DFT results

tetragonal MgPd₃Ga₂ (P4/mmm, #123)
functional: r²SCAN
D(EF): 0.35 per eV per atom

orthorhombic Cs₂Hg₃S₄ (Ibam, #72), lattice parameters and atomic positions from r2SCAN+rVV10
functional: G₀W₀@HSE06
calculated smallest direct gap: 3.52 eV
experimental value: band gap = 2.8 eV

tetragonal ordered Hf₀.₅Zr₄.₅In (P4/mmm, #123)
functional: r²SCAN
real permittivity ε′ at 633 nm: -5.5
imaginary part of the relative permittivity at 633 nm: 22

rhombohedral TaVC₂ (R3̄m, #166)
functional: r²SCAN
highest lattice vibrational frequency: 715 cm⁻¹
average phonon wavenumber: 398 cm⁻¹
equivalent Debye temperature for the first phonon frequency moment: 763 K
maximum phonon gap width Δω_max: 223 cm⁻¹
zero-point vibrational energy (ZPVE): 74.0 meV per atom
isochoric specific heat capacity (298 K): 0.281 J/g·K

monoclinic InSn₃Sb (C2/m, #12), (712̄) surface
functional: r2SCAN+rVV10
work function: 4.36 eV

hexagonal LaScO₃ (P6₃/mmc, #194)
functional: HSE06
calculated Eg: 4.92 eV
experimental value: LaScO3 (Pnma): band gap = 6.0 eV (onset of optical conductivity)

tetragonal Zn₂NCl (I4̄2d, #122)
functional: r2SCAN shifted to the HSE06 gap
n(0): 2.07
electronic contribution to the dielectric constant: 4.29
refractive index at 589 nm: 2.14
long-wavelength refractive-index anisotropy: 0.048
birefringence at a wavelength of 589 nm: 0.059
constringence: 20

orthorhombic InGa₂N₃ (Cmc2₁, #36), (100) surface, N termination above Ga, from the bulk band edges
functional: HSE06
surface ionization potential (IP): 6.66 eV

orthorhombic RbGaBr₄ (Pnma, #62)
functional: r2SCAN+rVV10
avg. Bader vol. (Rb): 31.0 Å3
avg. Bader vol. (Ga): 12.3 Å3
avg. Bader vol. (Br): 41.4 Å3

monoclinic HgPb₂Sn₃Te₆ (C2/m, #12)
functional: HSE06
DOS within ~0.4 eV of EF: 0.231 states/eV per atom

SrMg2Sb2 (P-3m1)
functional: r²SCAN
net spin moment: 0.00 μB per atom

hexagonal Sc₄InC₂S (P6̄m2, #187)
functional: r²SCAN
In-site Vzz: -33.0 ×10²¹ V/m²
(Vxx − Vyy)/Vzz at the In site: 0.00
magnitude of the In quadrupole coupling constant: 616 MHz
frequency of the uppermost In NQR line: 103 MHz
C-site Vzz: 0.41 ×10²¹ V/m²
(Vxx − Vyy)/Vzz at the C site: 0.00